1. AlEr2Ge2 (P4/mbm): PBEsol, Reuss's bound at 300 K Reuss bulk modulus at 300 K by PBEsol 82.2 GPa
2. CaAg4Sb2 (R-3m): MACE-MPA-0 (machine-learned potential) formation energy -0.28 eV per atom
3. B1 NbC, +2.4% uniaxial strain along [110]: GGA-PBEsol density 7.811 g/cm³, mean distance to the nearest neighbour 2.219 Å, shortest distance from C to its first shell of neighbours 2.219 Å, longest distance from C to its first shell of neighbours 2.242 Å, mean transverse strain -0.560 % [experiment: unstrained NbC (cubic, Fm-3m): density = 7.82 g/cm³ (298 K)]
4. LuHfOs2 (Fm-3m), no spin: r²SCAN formation energy -0.50 eV per atom
5. MgY2S4 (Cmc21): r²SCAN formation energy -2.18 eV per atom
6. W2VTa (P4/mmm): r²SCAN bulk modulus 255 GPa
7. Y2CBr (I41/amd): r²SCAN shear modulus 43 GPa, Young's modulus 111 GPa
8. TaZr2UN4 (R3m): r²SCAN density 11.16 g/cm³, cohesive energy 7.15 eV/atom, states at Fermi level 0.38 per eV per atom
9. Rb2Co2O5 (C2): r2SCAN+U density 3.98 g/cm³
10. monoclinic KClO3: r²SCAN density 2.39 g/cm³, energy above competing phases 105 meV/atom, cohesive energy 2.94 eV/atom [experiment: density = 2320 kg/m³ (298 K)]
11. TaW4SiB2 (C2/m), no spin: GGA-PBE density 15.39 g/cm³, cohesive energy 7.73 eV/atom, states at Fermi level 0.49 per eV per atom
12. Cu–0.185 at.% Zr alloy (75 nm grain size, Σ5(310) GBs): PBE segregation energy in McLean's isotherm solute left in the grains 0.032 at%
13. IrBaP (P213): GGA-PBE density 8.61 g/cm³, energy above competing phases -158 meV/atom, cohesive energy 5.18 eV/atom, states at Fermi level 0.31 per eV per atom
14. orthorhombic CaTiO3 (Pnma): HSE volume 11.1 Å³ per atom [experiment: volume = 11.18 Å³/atom (diffraction)]
15. TaAs2 (C2/m): r2SCAN+rVV10 net magnetic moment 0.00 μB per atom
16. YNaTe2 (I41/amd): r2SCAN+rVV10 density 4.98 g/cm³, energy above competing phases 41 meV/atom, cohesive energy 4.16 eV/atom
17. HfSbTe (Immm): r²SCAN resistivity at 300 K of a square wire 8 nm wide in r2SCAN 87.3 μΩ cm
18. Ni2SrSi (Pmmn): r2SCAN+rVV10 density 5.34 g/cm³, cohesive energy 4.64 eV/atom, states at Fermi level 0.31 per eV per atom
19. ordered Sr0.5Ca0.5TeO3 (P21/c): r²SCAN volume 16.2 Å³ per atom
20. Cr5F13 (C2/m): HSE formation energy -2.94 eV per atom
21. InAuO2 (P63/mmc): PET-OMAD-S (machine-learned potential) bulk modulus 132 GPa
22. ordered Zr0.5Ti0.5Si (Pmn21): vdW-DF-C09 volume 16.1 Å³ per atom
23. LiSrPo3 (P4/nmm): r2SCAN+rVV10 volume 33.6 Å³ per atom
24. MoSe2 (P21/m), 2D slab, 3 layers: MACE-MPA-0+D3(BJ) (machine-learned potential) cleavage energy 0.51 J/m²
25. AuPt (P4/mmm): GGA-PBEsol density 20.41 g/cm³, mean distance to the nearest neighbour 2.803 Å, mean distance from Pt to its 12 nearest neighbours 2.825 Å, mean distance from Au to its 12 nearest neighbours 2.825 Å
26. MgCl2O4 (C2/m): r2SCAN+rVV10 formation energy -0.75 eV per atom
27. rhombohedral GeTe, +1% biaxial strain in the (0001) plane: rSCAN energy relative to the unstrained cell 1.573 meV/atom, mean in-plane stress, positive in tension 0.897 GPa
28. AlTlO2 (Fd-3m): GGA-PBE net magnetic moment 0.00 μB per atom
29. tetragonal MoSrO4: GGA-PBEsol volume 14.4 Å³ per atom [experiment: volume = 14.55 Å³/atom (diffraction)]
30. Pb2Ag5O6 (P-31m): r²SCAN net magnetic moment 0.00 μB per atom
31. ScGe2SbSe5 (P3m1): rev-vdW-DF2 calculated smallest direct gap 0.650 eV
32. CoLi3H6 (R-3): GGA-PBE calculated band gap 1.81 eV